Computed values

Compound; Space group; Case; Functional; Remark; Result; experiment
Cd3ZnS4; R-3m; at 4 GPa; r2SCAN meta-GGA; -; calculated lowest direct bandgap 0.606 eV; -
CuV3Ta2; P63/mmc, #194; -; r2SCAN meta-GGA; -; "interband contribution to ε_2 at 0.5 eV 130; interband contribution to ε_2 at 0.75 eV 69; interband contribution to ε_2 at 1 eV 57; interband contribution to ε_2 at 1.25 eV 42; interband contribution to ε_2 at 1.5 eV 29; interband contribution to ε_2 at 2 eV 23"; -
HfGeSe6; C2/m, #12; -; r²SCAN+SOC; -; SOC-corrected r2SCAN band gap 0.34 eV; -
I-42d ZnGeAs2(100) on Fd-3m MgAl2O4(100); -; -; r²SCAN+rVV10 with HSE06 band edges; -; "valence band offset E_v(film) − E_v(substrate) 3.96 eV; conduction band offset E_c(film) − E_c(substrate) -2.29 eV"; -
Ir2U; Fd-3m, #227; -; r2SCAN meta-GGA; -; "net magnetization 0.46 T; spin polarization P at the Fermi energy 26 %"; -
TaZr3Sc2N6; C2/m, #12; -; r2SCAN meta-GGA; -; "scandium electric field gradient (V_zz) -0.41 ×10²¹ V/m²; asymmetry parameter η of the Sc EFG tensor 0.63; absolute value of the nuclear quadrupole coupling constant of scandium 2.17 MHz; position of the highest-frequency peak in the scandium NQR spectrum 0.445 MHz; tantalum electric field gradient (V_zz) 4.71 ×10²¹ V/m²; asymmetry parameter η of the Ta EFG tensor 0.46"; -
Np2Ir3Zn; R-3m; -; r2SCAN meta-GGA; -; "absorption cross section per unit volume of a small sphere in water from 400 to 700 nm 11 μm²/μm³; absorption cross section per unit volume of a small sphere in water from 700 to 1350 nm 3.9 μm²/μm³"; -
ordered In0.5Ga0.5Br2; P2/c, #13; -; r²SCAN+rVV10; -; "Br 4p PDOS per atom integrated over occupied states 5.3; band center ε_4p − E_VBM of occupied Br states -2.24 eV"; -
CuAlCOCl4; P-1; -; r²SCAN+SOC; -; "VB spin splitting 0.00 meV; valence-band spin-splitting strength α_v 0.00 eV Å; conduction-band spin splitting Δ_c 0.00 meV; SOC-induced spin-splitting parameter α (conduction band) 0.00 eV Å"; -
GaCu2Hf2SiAs2; P-4m2, #115; -; HSE06 hybrid DFT; -; min. optical phonon freq. at Γ (imag. as negative) 79.25 1/cm; -
AgYPoO; P4/nmm, #129; -; r2SCAN meta-GGA; -; cell volume per atom 21 Å³ per atom; -
AlZnAuSc; F-43m, #216; -; DFT (PBEsol); -; min. optical phonon freq. at Γ (imag. as negative) 107.4 1/cm; -
Ag2PdY3; P4/mmm, #123; -; HSE06 hybrid DFT; -; N(E) within ~0.2 eV of E_F 0.633 states/eV per atom; -
ZnYAsO; P4/nmm, #129; Al incorporated on the Zn sublattice; r²SCAN with HSE06 band edges; further charges may be stable; "(1+/1-) thermodynamic transition level above the valence band edge 1.69 eV; (1+/1-) thermodynamic transition level below the conduction band edge 0.10 eV"; -
Sn3AgSr4; Pmm2, #25; -; r2SCAN meta-GGA; -; "average Bader charge of Sr 1.34 e; average Bader charge of Ag -1.26 e; average Bader charge of Sn -1.36 e"; -
Ca6Zn5Si; Cmmm; -; r2SCAN meta-GGA; -; "average Bader charge of Ca 1.30 e; average Bader charge of Zn -1.18 e; average Bader charge of Si -1.91 e"; -
C12H8Cl3NO2S; P-1, #2; -; r²SCAN+rVV10; -; bulk modulus K 11 GPa; -
half-Heusler VCoSn; F-43m; -; DFT-LDA; -; calculated lowest direct bandgap 1.159 eV; -
MnBa2S3; Pnma, #62; -; r²SCAN+rVV10; -; "hole effective mass along the c axis 2.9 m_0; hole effective mass along the a axis 4.6 m_0; hole eff. mass (b direction) 20 m_0"; -
Hf; Fm-3m; -; r2SCAN meta-GGA; -; Hf 5d projected DOS at the Fermi level (states/eV per Hf atom) 1.11; -
LaSr; P4/nmm, #129; using the CaLa cell parameters; mBEEF; -; calculated band gap 0.0 eV; -
AlY3O6; Cmc21, #36; H interstitial, at the defect's most favorable μ limit; r²SCAN with HSE06 band edges; -; "E_f(q = +1, E_F = E_VBM) -1.66 eV; E_f(q = -1, E_F = E_VBM) 5.27 eV"; -
Al2Pt4MgLa; R-3m, #166; -; r2SCAN meta-GGA; -; density of electronic states at ε_F 0.38 per eV per atom; -
Cu2CaSrAs2; P-3m1, #164; -; DFT (PBEsol); without LO-TO splitting; maximum zone-center phonon frequency (no LO-TO splitting) 221 1/cm; -
AlNi5Sb; P4/mmm, #123; -; HSE06 hybrid DFT; -; calculated band gap 0.0 eV; -
Zn4Ni15Fe; P4/mmm, #123; -; r2SCAN meta-GGA; -; "Drude plasma energy ħΩ_p 4.56 eV; Fermi velocity v_F (rms) 3.73 ×10⁵ m/s; resistivity–mean free path product (ρλ) 11.0 ×10⁻¹⁶ Ω m²; lowest plasma frequency ω_p 3.94 eV; largest principal plasma frequency 4.84 eV; best-axis ρλ 9.60 ×10⁻¹⁶ Ω m²"; -
CrPtGeO6; P42nm, #102; -; r2SCAN meta-GGA; -; "magnetic ordering (Curie) temperature 103 K; mean-field ordering temperature 132 K; θ_CW 132 K; magnon bandwidth 65 meV; spin-wave stiffness constant D 148 meV Å²; exchange stiffness coefficient 1.3 pJ/m"; -
AlInPt2Ti2; P-6m2, #187; -; r2SCAN meta-GGA; -; cell volume per atom 16 Å³ per atom; -
Cu5Y6; Immm, #71; -; r2SCAN meta-GGA; -; "unscreened free-carrier plasma energy ħω_p 3.29 eV; smallest principal value of unscreened ħω_p 2.53 eV; lowest plasmon energy 12.05 eV; plasmonic figure of merit −ε′/ε″ at 633 nm 0.50; absorptance averaged over the solar spectrum in the opaque limit 40 %; daylight transmission at 10 nm thickness 46 %"; -
IrCo2NiAl4; R-3m; Zn substituting for Al (next to 6 Al, 4 Co, 3 Ir and 1 Ni), 1 in 16; PBEsol+DMFT; -; "maximum long-time d-shell magnetic moment in the paramagnetic phase 0.347 μB; largest instantaneous d-electron local moment 1.353 μB"; -
Ga2MnSe4; I-42m, #121; -; r²SCAN, quasi-harmonic to first order; -; "mean linear thermal expansion coefficient at room temperature from r2SCAN 7.8 ppm/°C; r2SCAN average linear TEC in the range 300–1000 K 8.3 ppm/°C; mode-averaged Grüneisen parameter at room temperature calculated with the r²SCAN functional 0.60; (∂P/∂T)_V at room temperature (r2SCAN) 0.95 MPa/K"; -
delafossite AlCuO2; R-3m, #166; biaxially strained by +1% in the (10-10) plane; r²SCAN+rVV10; -; cell volume per atom 10 Å³ per atom; unstrained AlCuO2 (R-3m): volume 10.04 Å³/atom (diffraction)